Calculations on Mn2WSi [Fm-3m] with HSE06 yield a calculated E_g of 0.00 eV. Calculations on Li5CuN2 [Pmmm] with HSE06 yield a calculated E_g of 1.07 eV. Measurements on Li3PO4 (Pnma) find an optical gap of 8.37 eV (single crystal, 78 K, optical absorption edge at K = 100 cm-1). With HSEsol, we obtain for β-lithium phosphate [Pmn2_1] a calculated E_g of 7.63 eV. Calculations on Na2NbVN4 [P4mm] with HSE06 yield a calculated E_g of 0.73 eV. In experiments on unstrained Ti (P63/mmc), the band gap is 0 eV (a metal, no gap). With PBEsol, we obtain for ω-titanium (shear strain of +2.25% between the [11-20] and [0001] directions) a calculated E_g of 0.00 eV. As measured, CdTe (phase not stated) has a band gap of 1.5 eV (rounded value). Calculations on NaCl-type cadmium telluride with revTPSS yield a calculated E_g of 0.00 eV. Calculations on TaInN2 [P3m1] with HSE06+D3(BJ)-ATM yield a calculated E_g of 0.31 eV. In the lab, Mg0.5Zn0.5O (alloy) shows a band gap of 4.5 eV (film). Calculations on ordered Mg0.5Zn0.5O [I4_1/amd] with r2SCAN yield a calculated E_g of 2.63 eV. With HSE06, we obtain for Pb6O(BO3)3F [Pbcm] a calculated E_g of 3.85 eV. With GW (G0W0@PBE), we obtain for antifluorite potassium sulfide a calculated E_g of 4.09 eV. With HSE06, we obtain for Ba2CeTaO6 [C2/m] a calculated E_g of 2.50 eV. Calculations on MoO3·H2O [Cmc21] with r2SCAN+D4 yield a calculated E_g of 1.93 eV.